DFT results

Mn3Co3As2S in P-62m
functional: PBE
calculated density: 7.90 g/cm³
energy above the convex hull of competing phases: 76 meV atom⁻¹
crystal binding energy relative to isolated atoms: 4.20 eV per atom
DOS at E_F: 0.46 per eV per atom

LuAuSb (lutetium gold antimonide) in P6₃/mmc
functional: r2SCAN
bulk elastic modulus: 81 GPa

CuNi(OH)₂F₂ in P2₁
functional: r²SCAN+rVV10
formation enthalpy: -1.5 eV per atom

3R-WS2 in R3m, sheet, 3 layers
functional: PBE+D3(BJ)
cleavage energy E_cl: 0.6 J m-2

W-Al compound WAl₁₂ in Im-3
functional: r2SCAN
signed spin polarisation of the current (majority +, minority −): 0.0 %
smallest principal value of the plasma frequency tensor: 3.57 eV
highest Drude plasma frequency along any direction: 3.57 eV
product of bulk resistivity and electron mean free path: 23.5 10⁻¹⁶ Ω m²
ρ × λ (best axis): 23.5 10⁻¹⁶ Ω m²
resistivity scaling figure of merit ρ_0 × λ (worst axis): 23.5 10⁻¹⁶ Ω m²

Ta-Re compound Ta₂Re₃ in R-3m
functional: PBE+rVV10L
mean density of states in a window of roughly ±0.2 eV centred on E_F: 0.640 states/eV per atom

In₂GaSb₃ (indium gallium antimonide) in I-4m2
functional: LDA
formation enthalpy: -0.1 eV per atom

2H-AlN, under biaxial strain of -2.4% in the (10-10) plane
functional: PBE
wavenumber of the lowest-lying optical phonon at the Brillouin zone centre (negative if imaginary): 234.4 cm-1
orientationally averaged electronic relative permittivity ε_r,∞: 4.507
experiment: unstrained AlN (P63mc): electronic permittivity 4.6

Cu₃InSe₄ (copper indium selenide) in P-4m2
functional: PBEsol
net magnetization: 0.0 μ_B/atom

Tl₅Cu₃Br₉ (thallium copper bromide) in Cm
functional: r²SCAN+rVV10
calculated density: 6.45 g/cm³
energy above the convex hull of competing phases: 37 meV atom⁻¹
crystal binding energy relative to isolated atoms: 2.90 eV per atom

ScGe₂F₇ in Immm
functional: r²SCAN+D4
atomic volume: 16 Å³ per atom

La₃AsBr₃ in Pm-3m
functional: r²SCAN+rVV10
atomic volume: 32 Å³ per atom

MgS₂ (magnesium sulfide) in R-3m, (11-20) surface, d_slab = 5.9 Å
functional: r2SCAN
remark: doubtful: it includes the strain energy of another functional's geometry
surface energy per unit area: 0.7 J m-2

Sr3In6PbAs5 in P3, far pair
functional: r2SCAN
remark: doubtful
energy change ΔE on forming the pair from isolated defects: -0.185 eV

CuAu-ordered Ga₀.₅Al₀.₅N
functional: PBEsol
wavenumber of the lowest-lying optical phonon at the Brillouin zone centre (negative if imaginary): 251.5 cm-1
κ_l,avg (300 K): 132.2 W m⁻¹ K⁻¹
κ_ph(300 K) perpendicular to the c axis: 144.9 W m⁻¹ K⁻¹
lattice thermal conductivity in the c direction at 300 K: 106.8 W m⁻¹ K⁻¹
κ_l,avg (300 K, no isotope scattering): 140.9 W m⁻¹ K⁻¹

Mo₂CSi in P-6m2
functional: PBEsol
wavenumber of the lowest-lying optical phonon at the Brillouin zone centre (negative if imaginary): 190.8 cm-1
ρ_ab (phonon-limited, 300 K): 25.78 μΩ·cm
c-axis resistivity due to electron-phonon scattering at 300 K: 15.08 μΩ·cm
λ: 0.330
electron MFP at 300 K: 7.372 nm

PbF₂ (lead fluoride) in Fm-3m, under biaxial strain of +1.5% in the (111) plane
functional: LDA
atomic volume: 16 Å³ per atom
experiment: unstrained PbF2 (Fm-3m): volume 17.46 Å³/atom (diffraction)

α-SnO, free-standing 2D crystal, 3-layer stack
functional: PBE+D3(BJ)
cleavage energy E_cl: 0.6 J m-2

YAlSe3 in Pm
functional: DD-r²SCANH with spin-orbit coupling
lowest direct band-to-band transition energy minus band gap in DD-r2SCANH: 0.03 eV

TlPbOF in Pmc21
functional: r²SCAN+rVV10
ε(0): 28

Pb₂SnF₆ (lead tin fluoride) in Aem2
functional: r²SCAN+rVV10
formation enthalpy: -2.5 eV per atom

orthorhombic AgAlO₂
functional: r²SCAN with spin-orbit coupling
VBM spin splitting (r2SCAN): 0.000 meV
r2SCAN Rashba coefficient α_R at the valence band maximum: 0.02 eV Å
r²SCAN spin-splitting energy ΔE at the CBM: 0.000 meV
Rashba coupling strength α_R at the bottom of the conduction band in r2SCAN: 0.00 eV Å
valence-band-edge valley splitting calculated with r²SCAN: 0.000 meV

MnMo₂O₇ (manganese molybdenum oxide) in R-3
functional: a learned potential, at 300 K with vibrations, on a structure that the potential relaxed and DFT didn't
vibrationally corrected equilibrium volume at 300 K (machine learning interatomic potential): 19.52 Å³ per atom

GaS in P63mc, sheet, 3 layers
functional: MACE-MPA-0+D3(BJ) (machine-learned potential)
cleavage energy E_cl: 0.3 J m-2